Computed values

- Ta3Mo4 (space group R3m): r2SCAN meta-GGA lattice constant a 4.528 Å, lattice constant c 19.59 Å, density 13.27 g/cm³, mean distance to the nearest neighbour 2.741 Å
- Hf₃ZrC₂Te₂ (space group P3m1): r2SCAN meta-GGA lattice constant a 3.531 Å, lattice constant c 13.13 Å, density 10.61 g/cm³, mean distance to the nearest neighbour 2.488 Å
- Si15C (space group Cmm2): r2SCAN meta-GGA lattice constant a 7.501 Å, lattice constant b 14.96 Å, lattice constant c 5.294 Å
- iridium disulfide (space group Pnma): DFT (PBEsol) lattice constant a 19.717 Å, lattice constant b 3.575 Å, lattice constant c 5.603 Å; vs lab value: a = 19.791, b = 3.567, c = 5.624 Å (diffraction, on the paper's own axes)
- CsAgPo (space group P4/nmm), (001) in-plane biaxial strain of +2%: HSE06 hybrid DFT lattice constant a 5.299 Å, lattice constant c 8.466 Å, density 6.283 g/cm³, mean distance to the nearest neighbour 3.311 Å, shortest distance from Ag to its first shell of neighbours 3.061 Å, longest distance from Ag to its first shell of neighbours 3.061 Å
- Sr2NiO2Cl2 (space group I4/mmm), spins ferromagnetic: DFT (PBEsol) lattice constant a 3.859 Å, lattice constant c 15.99 Å, density 4.697 g/cm³, mean distance to the nearest neighbour 2.405 Å; vs lab value: Sr2NiO2Cl2 (I4/mmm): a = 4.039 Å (295 K, synchrotron powder XRD)
- Co₇Ag₅Cu₂ (space group P3m1), gold incorporated on the copper sublattice (Au(Cu)) (site 1 of 2), with 16.7% gold: DFT (PBEsol) lattice constant a 2.643 Å, lattice constant c 30.24 Å, mean distance from the doped site to its 12 nearest neighbours 2.681 Å, change in volume per atom 0.929 %
- δ′-LiAl₃ (space group Pm3̄m): revPBE lattice constant a 4.051 Å; vs lab value: a = 4.01 Å (δ' (L12))
- Ag₂CdGeS₄ (space group I4̄2m): r2SCAN meta-GGA lattice constant a 5.608 Å, lattice constant c 11.71 Å, density 4.771 g/cm³, mean distance to the nearest neighbour 2.354 Å, mean distance from S to its 4 nearest neighbours 2.471 Å; vs lab value: Ag2CdGeS4 (orthorhombic, Pmn2_1, Pmn21): density 4.8334 g/cm³ (X-ray density)
- Mg₂Pb₂SnS₅ (space group R3m): DFT (PBEsol) lattice constant a 3.939 Å, lattice constant c 49.23 Å, density 5.588 g/cm³, mean distance to the nearest neighbour 2.749 Å
- Cd₂Zn₃S₂Se₃ (space group Imm2): r2SCAN meta-GGA lattice constant a 4.030 Å, lattice constant b 4.049 Å, lattice constant c 28.99 Å, density 5.068 g/cm³, mean distance to the nearest neighbour 2.463 Å, shortest distance from Se to its first shell of neighbours 2.455 Å
- In₃AlS₆ (space group Cm), at a pressure of 6 GPa: HSE06+D3 lattice constant a 6.392 Å, lattice constant b 3.689 Å, lattice constant c 17.14 Å, density 4.668 g/cm³, shortest distance from S to its first shell of neighbours 2.153 Å, change in volume -11.96 %
- Sc4TeSe5 (space group C2): HSE06 hybrid DFT lattice constant a 11.85 Å, lattice constant b 6.837 Å, lattice constant c 7.463 Å, density 4.620 g/cm³, mean distance to the nearest neighbour 2.690 Å, β of the conventional cell 123.4 °
- PrLuSe3 (space group Cmcm): r2SCAN+D4 lattice constant a 4.025 Å, lattice constant b 13.060 Å, lattice constant c 9.937 Å; vs lab value: a = 4.005, b = 12.996, c = 9.865 Å (single crystal, 193 K, single-crystal X-ray diffraction, on the paper's own axes)
- Ba₂ReH₇ (space group Cm), (001) in-plane biaxial strain of +0.8%: r2SCAN meta-GGA lattice constant a 8.161 Å, lattice constant b 8.766 Å, lattice constant c 5.764 Å, density 5.329 g/cm³, mean distance to the nearest neighbour 1.899 Å, shortest distance from Re to its first shell of neighbours 1.687 Å
- Ag2GeSiTe4 (space group Fmm2), -1% uniaxial strain along [001]: HSE06 hybrid DFT lattice constant a 8.291 Å, lattice constant b 9.855 Å, lattice constant c 12.06 Å, density 5.575 g/cm³, mean distance to the nearest neighbour 2.630 Å, shortest distance from Te to its first shell of neighbours 2.490 Å
- Heusler Fe₂MnSi: r2SCANh lattice constant a 5.754 Å; vs lab value: a = 5.663 Å (L21, 298 K)
- strontium aluminum niobate (space group I4/m): DFT (PBEsol) lattice constant a 5.491 Å, lattice constant c 7.773 Å, density 5.542 g/cm³, mean distance to the nearest neighbour 2.073 Å
- Ti₆GaSi (space group P6̄m2), aluminum incorporated on the silicon sublattice (Al(Si)), on 1 of 6 sublattice sites: r2SCAN meta-GGA lattice constant a 5.668 Å, lattice constant c 4.569 Å, mean distance from the doped site to its 12 nearest neighbours 2.835 Å, change in volume per atom 0.596 %
- ZrI2Cl (space group Amm2): r2SCAN+D3(BJ) lattice constant a 6.424 Å, lattice constant b 12.33 Å, lattice constant c 7.318 Å
- MgPSe₃ (space group R3̄): r2SCAN+D3(BJ) lattice constant a 6.373 Å, lattice constant c 20.15 Å, density 4.107 g/cm³, mean distance to the nearest neighbour 2.298 Å; vs lab value: a = 6.392, c = 20.146 Å (295 K, powder X-ray diffraction)
- fluorite-type cobalt disilicide (space group Fm3̄m): r2SCAN meta-GGA lattice constant a 5.318 Å; vs lab value: a = 5.36 Å (fluorite, 298 K)
- Mn2Fe3Pt2Ni (space group Pmm2), at 3 GPa: r2SCAN meta-GGA (remark: not the ground state) lattice constant a 3.494 Å, lattice constant b 5.521 Å, lattice constant c 5.529 Å, density 11.31 g/cm³, mean distance to the nearest neighbour 2.601 Å, shortest distance from Fe to its first shell of neighbours 2.588 Å
- Ge₂N₂O (space group Imm2), (001) in-plane biaxial strain of +1.6%: r2SCAN meta-GGA lattice constant a 3.119 Å, lattice constant b 9.378 Å, lattice constant c 4.809 Å, density 4.468 g/cm³, mean distance to the nearest neighbour 1.796 Å, shortest distance from Ge to its first shell of neighbours 1.766 Å
- C15 TmPt₂: vdW-DF3-opt2 lattice constant a 7.587 Å; vs lab value: a = 7.556 Å (diffraction)
- KAg₁₁V₄O₁₆ (space group Pbca): LAK lattice constant a 10.576 Å, lattice constant b 17.164 Å, lattice constant c 10.861 Å
- Ba₂GeSe₄ (space group P2₁/m): r2SCAN meta-GGA lattice constant a 7.100 Å, lattice constant b 7.140 Å, lattice constant c 9.200 Å, density 4.989 g/cm³, mean distance to the nearest neighbour 2.618 Å, β of the conventional cell 108.8 °; vs lab value: a = 6.996, b = 7.094, c = 9.174 Å (diffraction structure determination, on the paper's own axes)
- gallium vanadate (space group C2/m): r2SCAN meta-GGA lattice constant a 12.06 Å, lattice constant b 3.627 Å, lattice constant c 6.529 Å, density 4.502 g/cm³, mean distance to the nearest neighbour 1.780 Å, β of the conventional cell 107.5 °
- Mg4ZnO5 (space group I4/mmm), at 9 GPa: r2SCAN meta-GGA lattice constant a 2.934 Å, lattice constant c 20.74 Å, density 4.514 g/cm³, mean distance to the nearest neighbour 2.063 Å, shortest distance from Zn to its first shell of neighbours 2.074 Å, longest distance from Zn to its first shell of neighbours 2.106 Å
- scheelite hafnium germanate: r2SCAN+rVV10 lattice constant a 4.845 Å, lattice constant c 10.483 Å; vs lab value: a = 4.862 Å (scheelite, X-ray diffraction)
- In₃GaAs₂Sb₂ (space group Amm2), cadmium incorporated on the indium sublattice (Cd(In)) (site 2 of 2), on 1 of 12 sublattice sites: r2SCAN meta-GGA lattice constant a 4.376 Å, lattice constant b 8.815 Å, lattice constant c 12.53 Å, mean distance from the doped site to its 4 nearest neighbours 2.696 Å, change in volume per atom -0.233 %
- Ag3VO4 (space group C2/c): revPBE lattice constant a 11.092 Å, lattice constant b 5.294 Å, lattice constant c 10.363 Å, cell angle β 118.17 degrees; vs lab value: a = 10.176, b = 4.978, c = 10.214 Å (single crystal, 100 K, single-crystal X-ray diffraction, on the paper's own axes)